DFT results

DFT (PBEsol) run on BaYCo2O5 [P4/mmm], spins ferromagnetic (remark: doubtful) finished: energy of formation = -2.15 eV per atom [expt.: BaYCo2O5 (P4/mmm): formation enthalpy = -2044 kJ/mol (with 5.018 oxygen atoms per formula unit, at 298 K, by solution calorimetry)]
r2SCAN+rVV10 run on monoclinic NpAg2LiCl8 [P2/m, No. 10] finished: energy of formation = -1.51 eV per atom
r2SCAN meta-GGA run on monoclinic Ga2Fe5Si [C2/m, No. 12] finished: energy of formation = -0.06 eV per atom
r2SCAN meta-GGA run on YZr3Co8 [R3m] finished: energy of formation = -0.17 eV per atom
r2SCAN+rVV10 run on BaAg2SiTe3Se [P1] finished: energy of formation = -0.68 eV per atom
PET-OMat-S (machine-learned potential) run on rhombohedral AlB3As4 [R3m, No. 160] finished: energy of formation = 0.04 eV per atom
PET-OMat-S (machine-learned potential) run on Zr10MnW [P-1] finished: energy of formation = 0.04 eV per atom
BEEF-vdW run on orthorhombic CdCs2Ge3Se8 [P212121, No. 19] finished: energy of formation = -0.67 eV per atom
r2SCAN+rVV10 run on monoclinic C2H8Br2N4S2Se [P21/c, No. 14] finished: energy of formation = -0.29 eV per atom
r2SCAN meta-GGA run on tetragonal CoZr2 [I4/mcm, No. 140] finished: energy of formation = -0.17 eV per atom [expt.: formation enthalpy = -79.19 kJ/mol, or -0.2736 eV/atom (298 K, direct synthesis calorimetry)]
r2SCAN meta-GGA run on orthorhombic InPtSr [Pnma, No. 62] finished: energy of formation = -0.88 eV per atom
DFT-LDA run on Mn5Si3-type Zr5Si3 finished: energy of formation = -0.88 eV per atom [expt.: formation enthalpy = -146.7 kcal/mol, or -0.7952 eV/atom (298 K)]
DFT (PBEsol) run on tetragonal MnPb2O4 [P-421c, No. 114] finished: energy of formation = -1.42 eV per atom
HSE06 hybrid DFT run on Cu2Ag [P4/nmm] finished: energy of formation = 0.15 eV per atom
r2SCAN meta-GGA run on Zr3Ni2PtZn3 [P-62m] finished: energy of formation = -0.58 eV per atom
r2SCAN+rVV10 run on Zr2TiS2Se4 [P3m1] finished: energy of formation = -1.56 eV per atom
r2SCAN meta-GGA run on tetragonal In23ZnSc8 [P4/mmm, No. 123] finished: energy of formation = -0.39 eV per atom
OFR2 run on trigonal AlFe4Ge [P3m1, No. 156] finished: energy of formation = -0.13 eV per atom
rev-vdW-DF2 run on orthorhombic Ge2Se3 [Pnma, No. 62] finished: energy of formation = -0.17 eV per atom
r2SCAN+U run on elpasolite FeNaK2F6 finished: energy of formation = -2.97 eV per atom
DFT (PBEsol) run on tetragonal BiZr2O2 [I4/mmm, No. 139] finished: energy of formation = -2.25 eV per atom
r2SCAN+rVV10 run on monoclinic ScYTl2S4 [P2/m, No. 10] finished: energy of formation = -1.66 eV per atom
DFT-LDA run on tetragonal SnCuAg2S4 [I-4, No. 82] finished: energy of formation = -0.31 eV per atom
r2SCAN meta-GGA run on monoclinic Ga2Sr2Ge [C2/m, No. 12] finished: energy of formation = -0.59 eV per atom
r2SCAN+rVV10 run on rhombohedral K8OI3Br3 [R-3m, No. 166] finished: energy of formation = -1.69 eV per atom
r2SCAN meta-GGA run on Mg3RhPd2 [P-3m1] finished: energy of formation = -0.67 eV per atom
r2SCAN+rVV10 run on tetragonal UCs2Te4 [I4/mmm, No. 139] finished: energy of formation = -0.97 eV per atom
r2SCAN meta-GGA run on HfCoZn [P-62m] finished: energy of formation = -0.25 eV per atom
r2SCANh run on In12V3ReO28 [Imm2] finished: energy of formation = -1.94 eV per atom
r2SCAN meta-GGA run on tetragonal PdRh4Ca2Sb3 [P-4m2, No. 115] finished: energy of formation = -0.69 eV per atom
r2SCAN+rVV10 run on K3Bi3NpS8 [R-3m] finished: energy of formation = -1.13 eV per atom
r2SCAN+U run on rhombohedral Ni3SiO5 [R-3m, No. 166] finished: energy of formation = -1.71 eV per atom